Calculated properties

compound; space group; case; measured; theory; remark; result
BiAlO3; #99; -; -; r²SCAN; -; "V_zz(Bi) -19.5 ×10²¹ V/m²; asymmetry parameter η of the Bi EFG tensor 0.00; magnitude of e²qQ/h at the Bi site 199 MHz; Bi NQR frequency ν_NQR (highest line) 33.2 MHz; V_zz(Al) -0.048 ×10²¹ V/m²; asymmetry parameter η of the Al EFG tensor 0.00"
BaCa2Pd2; C2/m; -; -; r²SCAN; -; "Ba 5p PDOS per atom integrated over occupied states 6.0; centre of gravity of the occupied Ba 5p states with respect to the Fermi energy -13.93 eV; Pd 4d PDOS per atom integrated over occupied states 9.7; centre of gravity of the occupied Pd 4d states with respect to the Fermi energy -2.70 eV"
Zn2CoO4; #91; -; -; r²SCAN+U; -; "nearest-neighbour Co–O distance 1.87 Å; nearest-neighbour Zn–O distance 1.96 Å"
InAlAs2; R3m; holes; -; r²SCAN with spin–orbit coupling; -; "maximum S²σ/τ at 300 K for abs(S) ≥ 100 μV/K 5.3 ×10¹⁰ W/(m K² s); maximum S²σ/τ at 600 K for abs(S) ≥ 100 μV/K 21 ×10¹⁰ W/(m K² s)"
Ti2VNi9; P-6m2; -; -; r²SCAN; the magnetic order is undecided; "maximum local moment m_max 1.10 μB; magnetization 0.09 T; abs(P(E_F)) 63 %; energy advantage of parallel spin alignment over the best alternative arrangement 1 meV per magnetic atom"
Zr4CuSi; #124; -; -; r²SCAN; -; "magnetization 0.065 T; spin polarisation at the Fermi level -17 %"
ordered Sr0.5Ca0.5Si; #26; -; -; r²SCAN; -; "ε″ (interband, 0.5 eV) 6.8; ε″ (interband, 0.75 eV) 10; ε″ (interband, 1 eV) 12; ε″ (interband, 1.25 eV) 9.7; ε″ (interband, 1.5 eV) 6.1; ε″ (interband, 2 eV) 13"
YScAs2; #123; -; -; r²SCAN; -; "Y 4d PDOS per atom integrated over occupied states 2.0; Sc 3d PDOS per atom integrated over occupied states 1.7; centre of gravity of the occupied Sc 3d states with respect to the Fermi energy -2.26 eV; As 4s PDOS per atom integrated over occupied states 1.6; centre of gravity of the occupied As 4s states with respect to the Fermi energy -10.50 eV; As 4p PDOS per atom integrated over occupied states 4.0"
C15H30O4; P1; -; -; r²SCAN+rVV10; -; "mean Bader effective charge Q_B of C 0.13 e; mean Bader effective charge Q_B of H 0.09 e; mean Bader effective charge Q_B of O -1.19 e"
Ca2Al2O5; #46; free holes; -; HSE06 with spin–orbit coupling; -; "S at carrier concentration 1e+18 cm⁻³ and T = 600 K 654 μV K⁻¹; S at carrier concentration 1e+19 cm⁻³ and T = 600 K 456 μV K⁻¹; S at carrier concentration 1e+20 cm⁻³ and T = 600 K 258 μV K⁻¹; S at carrier concentration 1e+21 cm⁻³ and T = 600 K 81 μV K⁻¹"
KTb(CO3)2; C2/c; -; -; r²SCAN; -; "electron mass in a direction 3° away from the perpendicular to the b–c plane 0.96 mₑ; electron effective mass along [010] 1.0 mₑ; electron effective mass at 3° from the c axis 2.8 mₑ"
CaIrFeGe2; #22; -; -; DFT-LDA; -; calculated E_g 0.00 eV
Fe3Ni3B2; P21; -; -; r²SCAN; -; cell volume per atom 9.6 Å³ per atom
LaY2Al; #38; -; -; r²SCAN; -; "V_zz(La) -9.07 ×10²¹ V/m²; asymmetry parameter η of the La EFG tensor 0.88; magnitude of e²qQ/h at the La site 45.2 MHz; La NQR frequency ν_NQR (highest line) 8.88 MHz"
CaIn2S4; #66; N_S defect, site 8l at 0.21 0.93 0; -; r²SCAN with HSE06 band edges; further charges may be stable; "no-phonon line energy for electron trapping by the defect in charge state 0 1.88 eV; reorganisation energy λ for electron capture by a centre of charge 0 1.09 eV; mean energy of the phonons coupled to electron capture by a center of charge 0 20 meV; S (Huang–Rhys, lower bound) for e⁻ capture at q = 0 53.1; classical barrier for electron capture by multiphonon emission at a center of charge 0 0.14 eV; photoluminescence peak energy for radiative recombination of a conduction-band electron with the defect in charge state 0 0.79 eV"
a-Ge20Se71S9 (at.%); -; -; -; r²SCAN+rVV10; "a learned potential made the glass; its conductivities tend to be high"; "Cahill minimum lattice thermal conductivity at 300 K 0.24 W/m-K; Cahill–Pohl κ_min(T → ∞) 0.24 W/m-K; compressional wave velocity 2.06 km/s; shear sound velocity 1.10 km/s"
Rb2CdI2Cl2; #40; -; -; r²SCAN+rVV10; -; "energy above the ground-state hull 33 meV per atom; crystal binding energy relative to isolated atoms 2.84 eV atom⁻¹; mass density 3.85 g/cm3; SOC-corrected formation energy -1.611 eV atom⁻¹"
TaRu2Pt; #123; -; -; r²SCAN; -; "electronic density of states N(E_F) with SO coupling 0.71 per eV per atom; spin-orbit-corrected cohesive energy E_coh 6.72 eV atom⁻¹"
Li4MnV3(PO4)4; Pm; -; -; r²SCAN+U; -; magnetization 0.079 T
FeInO3; Pnma; (021) surface; -; r²SCAN; perhaps lowered by a distortion; E_surf 1.23 J m-2
PbYbF7; #4; -; -; r²SCAN shifted to the HSE06 gap; -; "direct absorption onset at α = 1 μm⁻¹ 4.97 eV; calculated absorption threshold measured from the band-gap energy 0.01 eV; direct absorption onset at α = 10 μm⁻¹ 6.89 eV; optical absorption coefficient for vertical transitions at a wavelength of 589 nm 0.00 per μm; ideal solar cell efficiency for a 0.5 μm thick absorber with direct absorption only 0.0 %"
Ag3InHfTe4; #215; -; -; r²SCAN+rVV10; -; "energy above the ground-state hull 187 meV per atom; crystal binding energy relative to isolated atoms 3.49 eV atom⁻¹; mass density 6.13 g/cm3; SOC-corrected formation energy -0.277 eV atom⁻¹"
SnBrCl(100) slab; #62; top layer Cl, then Sn, from the bulk band edges; -; HSE; -; surface EA 3.07 eV
Co6Pt2Si; #63; -; -; r²SCAN; -; calculated E_g 0.00 eV
Ba2Ca2BiPO; #107; -; -; r²SCAN+rVV10; -; calculated E_g 0.60 eV
C2H6SeSCl2; #4; -; volume = 13.97 Å³/atom (100 K, diffraction); r²SCAN+rVV10; -; cell volume per atom 13.8 Å³ per atom
Li4MoO5; #2; at 300 K; -; r²SCAN; -; "phonon thermal conductivity along the a axis 3.0 W/m-K; phonon thermal conductivity along b 2.5 W/m-K; κ_lat (c axis) 2.5 W/m-K"
TaNbVO6; #163; -; -; r²SCAN+U; -; "Ta 5d PDOS per atom integrated over occupied states 2.4; barycentre of the filled part of the Ta 5d band referenced to the valence band edge E_v -6.08 eV; Nb 4d PDOS per atom integrated over occupied states 2.5; barycentre of the filled part of the Nb 4d band referenced to the valence band edge E_v -6.06 eV; V 3d PDOS per atom integrated over occupied states 3.4; barycentre of the filled part of the V 3d band referenced to the valence band edge E_v -1.39 eV"
film of orthorhombic CaSO4(001) on orthorhombic InPO4(001); -; -; -; r²SCAN+rVV10; -; "shortest interatomic distance across the interface 2.11 Å; interface dipole Δ 1.49 eV"
K2Re3Se6; #15; -; -; HSE; -; "calculated E_g (direct) 1.95 eV; calculated band gap with SOC 1.88 eV; calculated direct band gap with SOC 1.88 eV"
Sr4Cu3In; Pmm2; -; -; r²SCAN; -; cell volume per atom 30.4 Å³ per atom
CaAu2Zn2Ga; #164; -; -; r²SCAN; -; "V_zz(Ca) -0.54 ×10²¹ V/m²; asymmetry parameter η of the Ca EFG tensor 0.00; magnitude of e²qQ/h at the Ca site 0.534 MHz; Ca NQR frequency ν_NQR (highest line) 0.115 MHz; V_zz(Zn) 6.25 ×10²¹ V/m²; asymmetry parameter η of the Zn EFG tensor 0.00"